Computed values

[r2SCAN] Ti6ZnBi2 [P-62m]: mean atoms-in-molecules (AIM) charge on Ti = 0.92 e, mean atoms-in-molecules (AIM) charge on Zn = -2.08 e, mean atoms-in-molecules (AIM) charge on Bi = -1.72 e
[HSE06] Co2HfTiW2 [Imm2]: lowest optical phonon frequency at Γ (imaginary shown as negative) = 56.41 cm⁻¹
[PBEsol] Al4As3Sb [Pmm2]: ΔEf = -0.3 eV per atom
[r2SCAN+rVV10 shifted to the HSE06 gap] InIrSe3 [R-3]: index of refraction at 589 nm for light polarized perpendicular to the c-axis = 3.66, refractive index along the c axis at 589 nm = 2.20
[r2SCAN] TaV5C4 [C2/m]: Ta 5d electron count per atom (filled states) = 3.8, V 3d electron count per atom (filled states) = 3.8, occupied V 3d band center relative to the Fermi level = -2.51 eV, C 2p electron count per atom (filled states) = 3.3, occupied C 2p band center relative to the Fermi level = -4.64 eV
[RPA@r2SCAN] MgRhSb [F-43m]: ΔEf = -0.5 eV per atom
[r2SCAN] HfInZr6 [P4/mmm], neutral In interstitial, 32-atom cell: maximum host-atom displacement = 1.385 Å
[HSE06] LaS4Sc3 [Pm-3m], -1.5% biaxial strain in the (001) plane: N(E) within ~0.2 eV of EF = 0.448 states/eV per atom, strain energy = 7.519 meV/atom, ⟨σ∥⟩ (tension positive) = -4.219 GPa
[r2SCAN] CoRh7 [Fm-3m]: ΔEf = 0.0 eV per atom
[sX-LDA] In2O3 [Pbcn]: calculated band gap Eg = 2.3 eV [experimental value: In2O3 (Ia-3): band gap 2.6 eV]
[r2SCAN] CaRuN3 [P2/m]: unscreened plasma energy of the conduction electrons = 2.64 eV, minimum unscreened ħω_p over polarizations = 1.98 eV, lowest plasmon excitation energy = 8.42 eV, negative of the ratio of the real to the imaginary part of the permittivity at 633 nm = 0.18, fraction of incident sunlight absorbed by an opaque specimen = 44 %, T_vis of a 10 nm film = 27 %
[HSE06 + SOC] C9H9Br2CuN2 [C2/m] (remark: The electrons are so heavy that they may hop rather than move in bands, which the calculation assumes): S (undoped, 600 K) = -688 μV/K, S (undoped, 900 K) = -474 μV/K
[r2SCAN] GeVZr(103) [I4/mmm], top layer half a plane of V, then Ge: displacement of surface vanadium atoms away from the middle of the slab = -0.11 Å
[r2SCAN+U+rVV10] Tl2MnF5·H2O [Cmcm]: energy above the hull (EAH) = 0.0 meV/atom, density = 6.33 g cm⁻³, energy of formation including the spin-orbit interaction = -2.021 eV per atom
[r2SCAN] LaPd2SbSn [P4/nmm]: Sn 5s electron count per atom (filled states) = 1.4, occupied Sn 5s band center relative to the Fermi level = -7.74 eV, Sn 5p electron count per atom (filled states) = 2.7, occupied Sn 5p band center relative to the Fermi level = -3.16 eV, Sb 5s electron count per atom (filled states) = 1.5, occupied Sb 5s band center relative to the Fermi level = -10.05 eV
[HSE06] AgF7K3 [Cm]: calculated band gap Eg = 2.0 eV
[r2SCAN] B1 NY, +1% biaxial strain in the (001) plane: cell volume per atom = 15 Å³/atom [experimental value: unstrained NY (Fm-3m): volume 14.50 Å³/atom (diffraction)]
[r2SCAN+U] CaCuO7P2 [P-1]: paramagnetic Curie–Weiss temperature = -16 K
[r2SCAN] LaNi2P2 [I4/mmm]: λe-ph = 0.74, partial λ of the lowest three phonon branches relative to λ_tot = 44 %, critical temperature for superconductivity = 4.6 K, Tc (anisotropic) = 5.2 K, McMillan Tc = 5.1 K, Tc^AD = 5.3 K
[r2SCAN+rVV10] NbOCl2 [C2]: CBM effective mass = 1.00 mₑ
[r2SCAN] Ca6Ni2Bi [Immm]: interstitial electron count per f.u. = 1.05
[HSE06] CsLaO8S2 [P-3m1]: calculated min. direct gap = 6.877 eV
[PET-OMat-S (machine-learned potential)] Ga2NSb [P3m1], at 10 GPa: cell volume per atom = 17 Å³/atom
[r2SCAN] K3NpO2F5 [I41/a], O 1s core level, reference: IrO2, in space group 136: initial-state CLS = -2.11 eV
[PET-OMat-S (machine-learned potential)] Al2AsB2P3 [P3m1], +1.5% shear strain between [0001] and [11-20]: strain energy = 0.578 meV/atom, shear stress component = 0.714 GPa
[r2SCAN+rVV10 with HSE06 band edges] Ba2NF(01-12) [R-3m]/HfO2(111) [Fm-3m]: barrier height for holes going from the film to the substrate = 4.50 eV, barrier height for electrons going from the substrate to the film = 0.90 eV
[r2SCAN] N2NbV [Pmc21]: N(E) within ~0.2 eV of EF = 0.124 states/eV per atom
[r2SCAN+U] K2Cu2IrO6 [R-3m]: imaginary part of the interband dielectric function at 0.5 eV = 30, imaginary part of the interband dielectric function at 0.75 eV = 45, imaginary part of the interband dielectric function at 1 eV = 14, imaginary part of the interband dielectric function at 1.25 eV = 5.7, imaginary part of the interband dielectric function at 1.5 eV = 3.8, imaginary part of the interband dielectric function at 2 eV = 3.8
[r2SCAN] Ag2AsScSe4 [Imma]: electric field gradient (EFG) Vzz at scandium nuclei = -0.78 ×10²¹ V/m², Sc-site field-gradient asymmetry parameter = 0.56, magnitude of CQ(Sc) = 4.16 MHz, maximum scandium nuclear quadrupole resonance (NQR) frequency = 0.862 MHz, electric field gradient (EFG) Vzz at arsenic nuclei = 1.90 ×10²¹ V/m², As-site field-gradient asymmetry parameter = 0.88
[LDA] Co4Cu3 [I4/mmm] (remark: doubtful: it includes the strain energy of another functional's geometry): ΔEf = 0.1 eV per atom
[HSE06] CaCdF6Mg [P42nm]: calculated band gap Eg = 7.1 eV
[r2SCAN+rVV10 with HSE06 band edges] Fe(110) [Im-3m]/CuI(110) [F-43m] stack (remark: this method failed a lab check: a barrier's change between two metals on one substrate): Schottky barrier Φn = 1.10 eV, Schottky barrier Φp = 1.46 eV